First-principles data

With r2SCAN, we obtain for AgZn3 in Cmcm an energy above the convex hull of 10 meV per atom, an energy of cohesion of 1.85 eV/atom, a DOS at the Fermi level of 0.21 per eV per atom, an unrenormalized Sommerfeld coefficient γ0 of 1.96 mJ/(mol K²) and a calculated density of 8.49 g/cm³.

Calculations on La5Rh3Ga2 intermetallic in No. 199 with r2SCAN yield an energy above the convex hull of 0.0 meV per atom, an energy of cohesion of 4.93 eV/atom, a DOS at the Fermi level of 1.08 per eV per atom, an unrenormalized Sommerfeld coefficient γ0 of 25.4 mJ/(mol K²) and a calculated density of 7.65 g/cm³.

With r2SCAN, we obtain for a-Ni51Ta49 (remark: a learned potential made the glass) a DOS at the Fermi level of 0.82 per eV per atom and a Sommerfeld parameter γ without mass enhancement of 2.3 ×10⁻⁴ k_B/K per atom.

Calculations on Be3In2Te4 in I-4m2 with r²SCAN, harmonic, at constant volume yield a harmonic vibrational heat capacity at 298 K calculated with r2SCAN of 199.8 J/(mol K).

Calculations on Ca2AlO4 (calcium aluminum oxide) in No. 139 with r2SCAN yield an energy above the convex hull of 86 meV per atom, an energy of cohesion of 5.70 eV/atom, a DOS at the Fermi level of 0.40 per eV per atom, an unrenormalized Sommerfeld coefficient γ0 of 6.58 mJ/(mol K²) and a calculated density of 3.54 g/cm³.

With PBEsol, we obtain for ZrP in Fm-3m an average linear CTE at 300 K of 8.429 ppm/°C, a macroscopic Grüneisen parameter at 300 K of 1.791, a heat capacity at 300 K under constant pressure of 45.60 J/(mol K) and an entropy at 298.15 K of 53.20 J/(mol K).

With r²SCAN, harmonic, we obtain for full-Heusler Fe2TiSi a high-to-low edge ratio of the lowest-lying vibrational band gap at the r2SCAN level (1 if no gap opens) of 1, a vibrational zero-point energy at the r²SCAN level of 55.3 meV per atom and a DFT (r2SCAN) vibrational entropy at T = 298 K of 75.6 J/(mol K).

With r2SCAN, we obtain for Ca3AuAl3Ge2 (calcium gold aluminum germanide) in No. 189 an energy above the convex hull of 0.0 meV per atom, an energy of cohesion of 3.82 eV/atom, a DOS at the Fermi level of 0.13 per eV per atom, an unrenormalized Sommerfeld coefficient γ0 of 2.70 mJ/(mol K²), a calculated density of 4.86 g/cm³ and an energy of formation including the spin-orbit interaction of -0.696 eV/atom.

With r2SCAN, we obtain for Ca2Cu3P4 (calcium copper phosphide) in No. 72 an energy above the convex hull of 0.0 meV per atom, an energy of cohesion of 4.00 eV/atom, a DOS at the Fermi level of 0.19 per eV per atom, an unrenormalized Sommerfeld coefficient γ0 of 4.14 mJ/(mol K²) and a calculated density of 4.36 g/cm³.

When AlAs (F-43m) is measured, the Grüneisen parameter is 0.66 (high-temperature value, thermal expansion), the heat capacity is 45.8 J/(mol K) (300 K) and the standard entropy is 60.25 J/(mol K) (298.15 K). When AlAs (sphalerite, F-43m) is measured, the linear thermal expansion coefficient is 5.2 10⁻⁶/K (300 to 1100 K, mean, from lattice parameter data). Calculations on wurtzite AlAs with r2SCAN yield an average linear CTE at 300 K of 4.168 ppm/°C, a macroscopic Grüneisen parameter at 300 K of 0.600, a heat capacity at 300 K under constant pressure of 44.00 J/(mol K) and an entropy at 298.15 K of 53.36 J/(mol K).

With r2SCAN, we obtain for PdCu2Zn intermetallic in No. 123 an energy above the convex hull of 24 meV per atom, an energy of cohesion of 3.61 eV/atom, a DOS at the Fermi level of 0.20 per eV per atom, an unrenormalized Sommerfeld coefficient γ0 of 1.88 mJ/(mol K²) and a calculated density of 9.72 g/cm³.

With r2SCAN, we obtain for Sr2ScAlS5 (strontium scandium aluminum sulfide) in No. 36 a heat capacity at constant volume (50 K) of 48.6 J/(mol K), a heat capacity at constant volume (100 K) of 117.9 J/(mol K), a heat capacity at constant volume (200 K) of 181.8 J/(mol K), a heat capacity at constant volume (298 K) of 202.5 J/(mol K), a heat capacity at constant volume (600 K) of 218.7 J/(mol K) and a heat capacity at constant volume (1000 K) of 222.3 J/(mol K).

With r2SCAN, we obtain for La5YMg6 intermetallic in No. 65 an energy above the convex hull of 4 meV per atom, an energy of cohesion of 2.96 eV/atom, a DOS at the Fermi level of 1.00 per eV per atom, an unrenormalized Sommerfeld coefficient γ0 of 28.3 mJ/(mol K²) and a calculated density of 4.16 g/cm³.

Calculations on melt-quenched amorphous Ge18Se16Si30Te36 with r²SCAN+rVV10 (remark: a learned potential made the glass) yield a vibrational entropy (300 K) of 4.55 k_B per atom and a vibrational zero-point energy of 33.4 meV per atom.

Calculations on La8RhIr3Au4 intermetallic in No. 166 with r2SCAN yield an energy above the convex hull of 39 meV per atom, an energy of cohesion of 5.34 eV/atom, a DOS at the Fermi level of 0.43 per eV per atom, an unrenormalized Sommerfeld coefficient γ0 of 16.2 mJ/(mol K²), a calculated density of 9.59 g/cm³ and an energy of formation including the spin-orbit interaction of -0.821 eV/atom.

With PBEsol+DMFT, we obtain for VTaMoIr in F-43m a γ of 10.096 mJ/(mol K²).

Calculations on ZrTe (zirconium telluride) in No. 129 with r2SCAN yield an entropy at 298.15 K of 76.06 J/(mol K).

With r2SCAN, we obtain for YZr2Pd9 intermetallic in No. 123 an energy above the convex hull of 0.0 meV per atom, an energy of cohesion of 5.24 eV/atom, a DOS at the Fermi level of 0.11 per eV per atom, an unrenormalized Sommerfeld coefficient γ0 of 3.1 mJ/(mol K²) and a calculated density of 10.41 g/cm³.

Calculations on CoAl2Si (cobalt aluminum silicide) in No. 194 with PBEsol+DMFT yield a γ of 4.324 mJ/(mol K²).

Calculations on ordered AgIn0.5Ga0.5 in No. 160 with r2SCAN yield an energy above the convex hull of 91 meV per atom, an energy of cohesion of 2.70 eV/atom, a DOS at the Fermi level of 0.33 per eV per atom, an unrenormalized Sommerfeld coefficient γ0 of 1.56 mJ/(mol K²) and a calculated density of 8.79 g/cm³.

With r2SCAN, we obtain for Y6Al2Sn intermetallic in No. 71 an energy above the convex hull of 44 meV per atom, an energy of cohesion of 4.34 eV/atom, a DOS at the Fermi level of 0.67 per eV per atom, an unrenormalized Sommerfeld coefficient γ0 of 14.31 mJ/(mol K²), a calculated density of 4.59 g/cm³ and an energy of formation including the spin-orbit interaction of -0.437 eV/atom.

Calculations on Ca3Ni2Zn7 intermetallic in No. 166 with r2SCAN yield an energy above the convex hull of 55 meV per atom, an energy of cohesion of 2.41 eV/atom, a DOS at the Fermi level of 0.54 per eV per atom, an unrenormalized Sommerfeld coefficient γ0 of 15.2 mJ/(mol K²) and a calculated density of 5.51 g/cm³.

Calculations on melt-quenched amorphous SiBOxNy (Si:B = 91:9, O:N = 15:85) with r²SCAN+rVV10 (remark: a learned potential made the glass) yield a vibrational entropy (300 K) of 1.20 k_B per atom and a vibrational zero-point energy of 113 meV per atom.

Calculations on LaSn in Cmcm with r2SCAN yield a heat capacity at constant volume (50 K) of 26.8 J/(mol K), a heat capacity at constant volume (100 K) of 42.0 J/(mol K), a heat capacity at constant volume (200 K) of 47.6 J/(mol K), a heat capacity at constant volume (298 K) of 48.8 J/(mol K), a heat capacity at constant volume (600 K) of 49.6 J/(mol K) and a heat capacity at constant volume (1000 K) of 49.8 J/(mol K).

Calculations on Zr2Fe3Si in P63/mmc with PBEsol+DMFT at 600 K with a fixed double counting yield a proportion of states on the magnetic ions at the poorer edge of the DMFT band gap, defined as 0 if the gap is absent or set by a broad band of 0.00 % and an electronic heat capacity coefficient by DMFT of 96.0 mJ/(mol K²).

Calculations on Ca2AgGaN (calcium silver gallium nitride) in No. 11 with r2SCAN yield an energy above the convex hull of 73 meV per atom, an energy of cohesion of 3.56 eV/atom, a DOS at the Fermi level of 0.28 per eV per atom, an unrenormalized Sommerfeld coefficient γ0 of 3.35 mJ/(mol K²) and a calculated density of 4.58 g/cm³.

Calculations on La2Ag3Sn6 intermetallic in No. 63 with r2SCAN yield an energy above the convex hull of 0.0 meV per atom, an energy of cohesion of 3.71 eV/atom, a DOS at the Fermi level of 0.39 per eV per atom, an unrenormalized Sommerfeld coefficient γ0 of 10.0 mJ/(mol K²), a calculated density of 7.65 g/cm³ and an energy of formation including the spin-orbit interaction of -0.434 eV/atom.

Calculations on Cu3Si (copper silicide) in No. 194 with r2SCAN yield an energy above the convex hull of 56 meV per atom, an energy of cohesion of 4.11 eV/atom, a DOS at the Fermi level of 0.25 per eV per atom, an unrenormalized Sommerfeld coefficient γ0 of 2.40 mJ/(mol K²) and a calculated density of 7.29 g/cm³.

With r2SCAN, we obtain for La2Ni3IrSi4 (lanthanum nickel iridium silicide) in No. 99 an energy above the convex hull of 33 meV per atom, an energy of cohesion of 5.59 eV/atom, a DOS at the Fermi level of 0.58 per eV per atom, an unrenormalized Sommerfeld coefficient γ0 of 13.6 mJ/(mol K²), a calculated density of 7.59 g/cm³ and an energy of formation including the spin-orbit interaction of -0.832 eV/atom.

Calculations on VB4 in Immm with PBEsol+DMFT yield a γ of 4.360 mJ/(mol K²).

With PBEsol+DMFT, we obtain for TiWIrAl3 intermetallic in No. 38 a γ of 8.136 mJ/(mol K²).

With r²SCAN+rVV10, we obtain for Li2C6H4O8S2·2H2O in P-1 a lattice vibrational entropy at 50 K of 25 J/(mol K), a lattice vibrational entropy at 100 K of 81 J/(mol K), a lattice vibrational entropy at 200 K of 207 J/(mol K), a lattice vibrational entropy at 298 K of 325 J/(mol K), a lattice vibrational entropy at 600 K of 619 J/(mol K) and a lattice vibrational entropy at 1000 K of 896 J/(mol K).